Calculated properties

trigonal B2Be2Ti (P-3m1) | r²SCAN | theoretical E_gap: 0.00 eV
KAg2TaSe4 (Ama2) | HSE06 | theoretical E_gap: 2.43 eV
tetragonal Ge2LaNd3S2 (I4/mmm) | r2SCAN+rVV10 (remark: 4f levels left out) | theoretical E_gap: 0.00 eV
Pb3SSe2 (C2/m), +2.4% biaxial strain in the (001) plane | HSEsol | theoretical E_gap: 0.54 eV
fluorite ceric oxide, external pressure of 10 GPa | LDA | theoretical E_gap: 2.10 eV; vs experiment: CeO2 (Fm-3m) at ambient pressure: band gap 3.2 eV (bulk)
monoclinic AgLaSTe (P21/c) | LAK | theoretical E_gap: 1.10 eV
orthorhombic Cu3Pt (Pmmm) | GGA-PBEsol | theoretical E_gap: 0.00 eV; vs experiment: Cu3Pt (disordered fcc (A1), Fm-3m): band gap 0 eV (metallic, no gap)
orthorhombic Au2S4SnSr (I222) | vdW-DF-cx | theoretical E_gap: 0.74 eV
Hg4F9 (R-3m) | HSE06 | theoretical E_gap: 2.10 eV
orthorhombic BiLi3S3 (Pmn21) | HSE06 | theoretical E_gap: 1.35 eV
trigonal ordered Sc0.5Ga0.5N (P3m1), lattice fixed to that of ScInN2 | WC | theoretical E_gap: 1.41 eV
tetragonal CdSe4SnTl2 (I-42m), start: r²SCAN | GW (G0W0 from r2SCAN) | theoretical E_gap: 1.54 eV; vs experiment: band gap 1.39 eV (optical)
3C-SiC (F-43m), at 10 GPa | GGA-PBE | theoretical E_gap: 1.33 eV; vs experiment: SiC (zincblende, F-43m) at ambient pressure: band gap 2.42 eV (300 K, indirect)
Li3AlP2 (Cmce) | r2SCANh | theoretical E_gap: 2.35 eV; vs experiment: band gap 2.75 eV (orthorhombic, approximate value)
2H-barium manganese trioxide (P63/mmc) | HSE06 | theoretical E_gap: 3.98 eV
rhombohedral Bi2Se4Sn (R3m) | HSE06 | theoretical E_gap: 0.22 eV